First-principles data

Calculations on MoS₃ (molybdenum(VI) sulfide) (space group Pnma) (+2.4% biaxial strain in the (001) plane) with B3LYP yield a theoretical minimum direct band gap of 2.409 eV. Calculations on GaAl2PAs2 (space group Imm2) (-3% biaxial strain in the (100) plane, other dimensions held) with PBEsol+SOC yield a theoretical minimum direct band gap of 1.518 eV. With r²SCAN+D3(BJ), we obtain for LaScH2ClI3 (space group P3m1) a theoretical minimum direct band gap of 2.088 eV. Calculations on α-bismuth sesquioxide (space group P2₁/c) with evGW0@PBEsol yield a theoretical minimum direct band gap of 3.546 eV. When Bi2O3 (β, tetragonal, P-421c) is measured, the band gap is 2.58 eV. With evGW0@r²SCAN, we obtain for Ge₄Zn₂O₄Br₃Cl (space group P1) (at 8 GPa) a theoretical minimum direct band gap of 3.169 eV. With M05, we obtain for Bi₂Ag₂Sr₂Se₃S₃ (space group Pm) a theoretical minimum direct band gap of 2.950 eV. With HSE06@PBE, we obtain for Ga4AlAs5 (space group I-4) (+1% biaxial strain in the (001) plane) a theoretical minimum direct band gap of 1.362 eV. In the lab, Al0.2Ga0.8As (alloy, F-43m) shows a band gap of 1.76 eV (film, low temperature, -400 mV bias, photocurrent onset). With r²SCAN, we obtain for PbSnO3 (space group I4/mcm) (-0.75% biaxial strain in the (001) plane) a theoretical minimum direct band gap of 2.846 eV. Experimentally, unstrained PbSnO3 (Fd-3m) has a band gap of 2.8 eV (powder, UV-vis diffuse reflectance). With HSE, we obtain for chalcopyrite magnesium germanium diarsenide (at 3 GPa) a theoretical minimum direct band gap of 1.786 eV. Calculations on Al₂Ga₂BAs₅ (space group R3m) (+0.5% biaxial strain in the (10-10) plane) with r²SCAN50 yield a theoretical minimum direct band gap of 3.044 eV, an E(ε) − E(0) of 0.645 meV/atom and a mean biaxial stress (tension positive) of 1.001 GPa. With HSE, we obtain for GaSiCN (space group P3m1) (on the lattice of AlSiCN) a theoretical minimum direct band gap of 4.516 eV. With HSE, we obtain for AlInSc₂N₄ (space group R3̄m) (-1% uniaxial strain along [0001]) a theoretical minimum direct band gap of 3.484 eV.